Calculated properties

Task: estimate the PBEsol+DMFT at 600 K with a fixed double counting result for Pr$_{2}$Co$_{2}$Al [#71] (remark: 4f levels left out; 4f moments left out).
Answer: smaller of the magnetic-ion shares of the valence and conduction band edge states in DMFT, taken as 0 when no gap exists or a wide band sets it 0.00 % and DMFT average long-lived local moment per Co atom 0.40 μB

Q: What does HSE06 hybrid DFT give for Ir$_{5}$Al$_{4}$Ge [#123] ([110] axis strained uniaxially by -2%)?
A: The atomic volume is 13.5 A^3/atom.

Q: What does DFT (PBEsol) give for Y3GaO6 [R3]?
A: The incompressibility is 152 GPa.

Q: What does r²SCAN+rVV10 give for Gd$_{2}$AsCl$_{2}$ [#164]?
A: The As quadrupolar coupling magnitude is 5.72 MHz, the highest As NQR frequency is 2.86 MHz, the principal EFG component V$_{zz}$ at the Cl site is -1.51 ×10²¹ V/m², the electric field gradient asymmetry η at the chlorine nucleus is 0.00, the Cl quadrupolar coupling magnitude is 2.99 MHz and the highest Cl NQR frequency is 1.49 MHz.

Task: estimate the DD-RSH-CAM result for B replacing P in zinc blende InP (remark: further charges may be stable).
Answer: trap level E$_{t}$ − E$_{v}$ (-/2-) 0.85 eV and trap depth E$_{c}$ − E$_{t}$ (-/2-) 0.60 eV

Q: What does r2SCAN meta-GGA give for Zr$_{4}$Mo$_{2}$In$_{3}$C$_{3}$ [#15]?
A: The nearest-neighbour Mo–C distance is 2.13 angstrom, the nearest-neighbour Zr–C distance is 2.28 angstrom and the nearest-neighbour spacing d(In–In) is 2.99 angstrom.

Task: estimate the r²SCAN+rVV10 result for Co(SH)S [P21/m].
Answer: CBM effective mass 0.63 m0

Task: estimate the r²SCAN+rVV10 result for Ba$_{8}$Te$_{4}$Se$_{3}$S [#166] (calculated at 300 K).
Answer: 3rd-order/2nd-order force ratio in percent for thermal displacements with classical statistics 20 and % of heat-carrying phonon scattering from 4ph processes 10

Q: What does r²SCAN+U give for NaCoH$_{2}$BP$_{2}$O$_{9}$ [#14]?
A: The elastic stiffness C44 is 31.4 GPa, the elastic stiffness C55 is 46.0 GPa, the elastic stiffness C66 is 25.7 GPa, the elastic stiffness C15 is -2.7 GPa, the elastic stiffness C25 is -6.7 GPa and the elastic stiffness C35 is 0.6 GPa.

Q: What does r²SCAN+rVV10 give for ZrSnS$_{4}$ [#12]?
A: The mean Zr Bader volume is 12.3 Å³, the mean Sn Bader volume is 14.4 Å³ and the mean S Bader volume is 28.1 Å³.

Task: estimate the r2SCAN meta-GGA result for AgAl$_{5}$S$_{8}$ [#216].
Answer: frequency of the most intense Raman mode 471 cm-1, area percentage of the strongest Raman peak 44, Raman scattering efficiency S of the strongest mode 260 ×10⁻⁹ per cm per sr, Raman efficiency summed over all modes 590 ×10⁻⁹ per cm per sr and mean optical dielectric constant 5.95

Task: estimate the PET-MAD (a learned potential that was trained on r²SCAN), at its own relaxed structure and not DFT's result for B2 ScRh.
Answer: enthalpy of formation -1.09 eV/atom
When ScRh (Pm-3m) is measured, the formation enthalpy is -189 kJ/mol, or -0.9794 eV/atom (powder, direct synthesis calorimetry).

Q: What does r2SCAN meta-GGA give for Na$_{5}$GeP$_{3}$ [#14]?
A: The CBM effective mass is 1.00 m0.

Task: estimate the r²SCAN+D3(BJ) result for KC2S2 [I4/mmm].
Answer: lowest q = 0 optical phonon frequency ν$_{opt}$ (minus sign if imaginary) 57.60 cm-1, one-third of the trace of the high-frequency dielectric tensor 3.643, directionally averaged long-wavelength refractive index 1.909 and refractive index difference n$_{e}$ − n$_{o}$ -0.491

Q: What does HSE06 + spin-orbit coupling give for mobile electrons in CaCu$_{2}$O$_{2}$ [#141]?
A: The (S²σ/τ)_max at T = 900 K subject to abs(S) ≥ 100 μV/K is 12 ×10¹⁰ W/(m K² s).

Q: What does r2SCAN meta-GGA give for V4FeRu5 [P4/mmm]?
A: The mean V Bader volume is 9.2 Å³, the mean Fe Bader volume is 10.6 Å³ and the mean Ru Bader volume is 17.3 Å³.